First-principles data

When KLiPa2S6 (space group R3) is calculated with r²SCAN+rVV10, the energy above hull (E_hull) is 73 meV atom⁻¹, the crystal binding energy relative to isolated atoms is 5.16 eV/atom, the mass density is 4.56 g/cm3 and the formation energy per atom including spin-orbit coupling is -1.695 eV/atom.
When amorphous As0.14Sb0.16Se0.7 is calculated with r²SCAN+rVV10 (remark: a learned potential made the glass), the harmonic phonon specific heat at 500 K is 0.288 J/g·K and the harmonic phonon specific heat at 600 K is 0.289 J/g·K.
We ran HSE on the (Ga_Sb + Ga_Sb) complex in GaSb (remark: Ga_Sb(-1) may not be converged) and found that its binding energy E_b for Ga_Sb^{-} + Ga_Sb^{-} ⇌ (Ga_Sb-Ga_Sb)^{2-} (> 0 is attractive) is 0.17 eV and its binding energy E_b for Ga_Sb^{2-} + Ga_Sb^{-} ⇌ (Ga_Sb-Ga_Sb)^{3-} (> 0 is attractive) is -0.24 eV.
We ran r²SCAN on orthorhombic Ba2In2O5 (space group Pmm2, no. 25) and found that its average phonon frequency of the Ba atoms is 108 cm-1, its average phonon frequency of the In atoms is 164 cm-1 and its average phonon frequency of the O atoms is 337 cm-1.
When monoclinic Cu2Fe2O13Sr2Y4 (space group C2/c, no. 15) is calculated with r²SCAN+U, the electron effective mass along c is 1.2 m₀ and the effective electron mass in the b direction is 1.9 m₀.
We ran r²SCAN on Cu2Au3Al2 (space group C2/m) and found that its C_abs/V of a small sphere in water (400–700 nm) is 19 μm²/μm³ and its C_abs/V of a small sphere in water (700–1350 nm) is 3.1 μm²/μm³.
We ran r²SCAN on hexagonal Ag6BaSr2 (space group P6/mmm, no. 191) and found that its reflectance (λ = 450 nm) is 58 %, its reflectance (λ = 550 nm) is 63 %, its reflectance (λ = 633 nm) is 61 % and its reflectance (λ = 650 nm) is 61 %.
Measurements on unstrained PtTe2 (P-3m1) find a volume of 24.43 Å³/atom (diffraction). We ran r²SCAN-L on 1T-PtTe2 (uniaxial [11-20] strain of +0.5%) and found that its volume is 26.5 Å³/atom.